Computed values

DFT-HSE06 run on SrCaMg2Si2 in P21/m, monoclinic finished: theoretical lowest direct bandgap = 0.33 eV
rev-vdW-DF2 run on Na2MgGeS4 in I-4, tetragonal finished: net spin moment = 0.00 μB/atom
DFT-r2SCAN run on YMnPt in Pnma, orthorhombic finished: E_f = -0.91 eV atom⁻¹
DFT-r2SCAN run on Hg3SnF6 in P21/c finished: E_f = -1.92 eV atom⁻¹
DFT-PBEsol run on D019 Ti3In in P63/mmc (remark: doubtful) finished: density of electronic states g(E) within roughly 0.2 eV on either side of the Fermi level = 0.867 states/eV per atom
r2SCAN+U+rVV10 run on Mo3SeBr7 in P3m1, trigonal finished: average volume per atom = 27.9 Å³ per atom
r2SCAN+U run on orthorhombic Nd2NiO4 in Cmce, orthorhombic (remark: 4f moments left out) finished: largest local moment = 1.61 μ_B, saturation magnetisation μ_0M_s = 0.00 T, energetic preference for ferromagnetism over the lowest-lying alternative ordering = -120 meV per magnetic atom [measured: Nd2NiO4 (low-temperature tetragonal (LTT) Ruddlesden-Popper, P42/ncm): ordered moment 3.2 μB (powder, for Nd, 1.5 K, earlier experiment)]
DFT-PBE run on TmMg2 Laves phase finished: bulk modulus K = 44 GPa
DFT-r2SCAN run on K2Cd2PbAs in P4mm, tetragonal (remark: the magnetic order is undecided) finished: net spin moment = 0.00 μB/atom
DFT (LDA) run on HfSSe in P3m1, sheet, 3 layers finished: cleaving energy = 0.21 J/m²
PET-OMat-S+D3(BJ) (machine-learned potential) run on CuAu-ordered InGaP2 in P-4m2, +3% biaxial strain in the (001) plane, other dimensions held finished: strain energy E_s = 19.18 meV/atom, avg. in-plane stress (+ = tension) = 4.196 GPa
DFT-r2SCAN run on 1T-IrTe2 finished: α²F-weighted log-average phonon energy from r2SCAN = 9.2 meV, clean-limit London penetration depth (r2SCAN) = 58 nm, ξ_0 (clean limit, r2SCAN) = 77 nm, r2SCAN superconducting gap anisotropy on the Fermi surface = 31 %, λ⟨ω²⟩ (r2SCAN) = 137 meV²
DFT-r2SCAN run on Nd3Pt3Bi4 in R3m, rhombohedral (remark: 4f levels left out) finished: theoretical band gap = 0.00 eV
rev-vdW-DF2 run on Sn3GeO4 in I4mm, tetragonal, free-standing 2D crystal, 2L (remark: doubtful) finished: VBM depth below vacuum = 4.83 eV
DFT-PBEsol run on sinoite (Si2N2O), at a pressure of 4 GPa finished: Debye temperature derived from elastic moduli = 816.7 K
HSE06+D3 run on TlAlSe2 in I-4m2, tetragonal finished: average volume per atom = 24.9 Å³ per atom
DFT-HSE06 run on rutile TiO2, (001) surface, 5.8 Å thick film finished: surface electron affinity χ = 3.45 eV [measured: TiO2 (rutile, P42/mnm): surface electron affinity 3.9 eV (approximate)]
DFT-r2SCAN run on Al3BS6 in P1, triclinic finished: E_f = -1.00 eV atom⁻¹
DFT-PBE run on LuFe5Al7 in Imm2, orthorhombic finished: E_f = -0.40 eV atom⁻¹
DFT-PBEsol run on NaMoO2 in R-3m, rhombohedral, keeping the NaCoO2 lattice finished: density of electronic states g(E) within roughly 0.2 eV on either side of the Fermi level = 0.317 states/eV per atom, ⟨v_F⟩ = 6.382 10⁵ m/s
DFT-r2SCAN run on BaYCuSe3 in Cmcm finished: theoretical lowest direct bandgap = 1.47 eV
PET-MAD-S 1.6+D3(BJ) (machine-learned potential) run on MgHgS2 in P-4m2, -2% uniaxial strain along [001] finished: strain energy E_s = 0.595 meV/atom, uniaxial normal stress (compression negative) = -0.386 GPa
DFT-HSE06 run on TlGaS2 in I4/mcm, tetragonal finished: average volume per atom = 24.4 Å³ per atom
DFT-PBE run on NdMn2Si2 in I4/mmm, tetragonal finished: mass per unit volume = 6.23 g/cc, decomposition energy (negative if stable) = -42 meV/atom, DOS(E_F) = 0.54 per eV per atom